We ran WC on cubic perovskite SrHfO3 (at 2 GPa) and found that its CBM effective mass is 0.47 m_0.

We ran PBEsol on the (010) surface plane of ordered Cd0.25Zn0.75O in Cm (8.3 Å film) and found that its calculated smallest direct gap is 0.986 eV. Experiment gives Cd0.25Zn0.75O (alloy, P63mc) a band gap of 2.46 eV (film, near-band-edge luminescence).

We ran PBEsol on rock-salt CaS (at 3 GPa) (remark: without LO-TO splitting) and found that its highest Γ-point phonon frequency is 253 1/cm. Measurements on CaS (Fm-3m) at ambient pressure find a highest zone-centre phonon of 229 cm⁻¹ (single crystal, infrared reflection).

We ran PBEsol on ScAl7 in Fm-3m and found that its net spin moment is 0.00 μ_B/atom.